Crystal & Symmetry & Theory & Result & measured \\
\hline
trigonal CdMg2K3F9 & P-3m1 & r2SCAN meta-GGA & electron density of states mass 0.63 m_e; effective density of conduction states at 300 K 1.2e+19 per cm³; distance to the next conduction band 3.12 eV; hole mass 7.8 m_e; hole density of states mass 16 m_e; effective density of valence states at 300 K 1.7e+21 per cm³ & - \\
triclinic NbSbF10 & P-1 & r2SCAN+rVV10 & electron density of states mass 15 m_e; effective density of conduction states at 300 K 1.5e+21 per cm³; distance to the next conduction band 0.01 eV; hole mass 33 m_e; hole density of states mass 18 m_e; effective density of valence states at 300 K 1.9e+21 per cm³ & - \\
monoclinic NpNi2Na2S4 & C2/m & r2SCAN meta-GGA & electron density of states mass 3.8 m_e; effective density of conduction states at 300 K 1.9e+20 per cm³; distance to the next conduction band of its spin 0.12 eV; hole mass 2.7 m_e; hole density of states mass 4.4 m_e; effective density of valence states at 300 K 2.3e+20 per cm³ & - \\
xenotime-type dysprosium arsenate & - & r2SCAN meta-GGA & electron density of states mass 0.46 m_e; effective density of conduction states at 300 K 7.8e+18 per cm³; distance to the next conduction band 1.93 eV; hole mass 3.1 m_e; hole density of states mass 5.7 m_e; effective density of valence states at 300 K 3.4e+20 per cm³ & - \\
orthorhombic CoSr2O4 & Cmce & r2SCAN+U & electron density of states mass 6.1 m_e; effective density of conduction states at 300 K 3.8e+20 per cm³; distance to the next conduction band of its spin 0.16 eV; distance to the conduction bottom of the other spin 0.22 eV; hole mass 1.2 m_e; hole density of states mass 2.5 m_e & - \\
monoclinic ULaK2Te4 & P2/m & r2SCAN+rVV10 & electron density of states mass 0.48 m_e; effective density of conduction states at 300 K 8.3e+18 per cm³; distance to the next conduction band of its spin 0.01 eV; distance to the conduction bottom of the other spin 0.22 eV; hole mass 4.4 m_e; hole density of states mass 3.3 m_e & - \\
trigonal UPtBaO6 & P-31c & r2SCAN meta-GGA & electron density of states mass 21 m_e; effective density of conduction states at 300 K 2.4e+21 per cm³; distance to the next conduction band 0.00 eV; hole mass 1.8 m_e; hole density of states mass 2.8 m_e; effective density of valence states at 300 K 1.2e+20 per cm³ & - \\
Cd5ZnO6 & C2/m & r2SCAN meta-GGA & electron density of states mass 0.15 m_e; effective density of conduction states at 300 K 1.5e+18 per cm³; distance to the next conduction band 4.77 eV; hole mass 1.1 m_e; hole density of states mass 5.9 m_e; effective density of valence states at 300 K 3.6e+20 per cm³ & - \\
monoclinic CuRbCsAs & P2_1/m & r2SCAN+rVV10 & electron density of states mass 0.41 m_e; effective density of conduction states at 300 K 6.5e+18 per cm³; distance to the next conduction band 0.57 eV; hole mass 1.7 m_e; hole density of states mass 1.8 m_e; effective density of valence states at 300 K 5.9e+19 per cm³ & - \\
cubic IrRbFr2F6 & Fm-3m & r2SCAN meta-GGA & electron density of states mass 5.3 m_e; effective density of conduction states at 300 K 3e+20 per cm³; distance to the next conduction band 0.00 eV; hole mass 35 m_e; hole density of states mass 49 m_e; effective density of valence states at 300 K 8.7e+21 per cm³ & - \\
K4CuMg3F12 & Im-3m & r2SCAN meta-GGA & electron density of states mass 13 m_e; effective density of conduction states at 300 K 1.2e+21 per cm³; distance to the next conduction band of its spin 4.19 eV; distance to the conduction bottom of the other spin 4.17 eV; hole density of states mass 17 m_e; effective density of valence states at 300 K 1.8e+21 per cm³ & - \\
trigonal MoTaTiO6 & P-31c & r2SCAN+U & electron density of states mass 7.5 m_e; effective density of conduction states at 300 K 5.2e+20 per cm³; distance to the next conduction band of its spin 0.00 eV; hole mass 17 m_e; hole density of states mass 24 m_e; effective density of valence states at 300 K 2.9e+21 per cm³ & - \\
tetragonal AcLiPH & P4/nmm & r2SCAN meta-GGA & electron density of states mass 0.61 m_e; effective density of conduction states at 300 K 1.2e+19 per cm³; distance to the next conduction band 1.26 eV; hole mass 0.97 m_e; hole density of states mass 2.2 m_e; effective density of valence states at 300 K 8e+19 per cm³ & - \\
cubic Hg3AsO4Cl & P2_13 & r2SCAN meta-GGA & electron density of states mass 3.4 m_e; effective density of conduction states at 300 K 1.5e+20 per cm³; distance to the next conduction band 0.00 eV; hole mass 5.8 m_e; hole density of states mass 9.7 m_e; effective density of valence states at 300 K 7.6e+20 per cm³ & - \\
monoclinic U2MgCa3N6 & C2/m & r2SCAN meta-GGA & electron density of states mass 1.3 m_e; effective density of conduction states at 300 K 3.6e+19 per cm³; distance to the next conduction band of its spin 0.15 eV; hole density of states mass 19 m_e; effective density of valence states at 300 K 2.1e+21 per cm³; distance to the next valence band of its spin 0.09 eV & - \\
GeS & Fddd & r2SCAN meta-GGA & electron density of states mass 2.4 m_e; effective density of conduction states at 300 K 9.3e+19 per cm³; distance to the next conduction band 0.00 eV; hole mass 0.34 m_e; hole density of states mass 0.91 m_e; effective density of valence states at 300 K 2.2e+19 per cm³ & GeS (orthorhombic layered, Pnma): hole mass = 1.59 m_e (along b, 77 K, ARPES) \\